Computed values

- ordered ZnW0.5Mo0.5O3 in P21/c, no. 14: HSE06 theoretical energy band gap 1.31 eV
- VNb3CN3 in P3m1, no. 156: HSE06 theoretical energy band gap 0.00 eV
- HfPdZn4 in P6/mmm: HSE06 theoretical energy band gap 0.00 eV
- rock-salt KBr in Fm-3m, -3% uniaxial strain along [111]: evGW0@r²SCAN theoretical energy band gap 7.69 eV; vs experimental value: unstrained KBr (Fm-3m): band gap = 7.4 eV
- B5P2AsBi2 in C2, no. 5, pressure: 5 GPa: GW (G0W0 from r²SCAN) theoretical energy band gap 1.48 eV
- zinc indium gallium oxide (Zn3InGaO6) in R3m, no. 160: DD-RSH-CAM with spin-orbit coupling theoretical energy band gap 4.18 eV; vs experimental value: Zn3InGaO6 (amorphous): optical gap = 2.95 eV (298 K, nominal target composition, film Zn content differs, Tauc plot)
- praseodymium neodymium promethium nitride (PrNdPm2N4) in P2/m, no. 10: r²SCAN (remark: 4f levels left out) theoretical energy band gap 0.13 eV
- C6H6N2O2Te in P-1, at 1.5 GPa: r²SCAN+D3(BJ) theoretical energy band gap 2.21 eV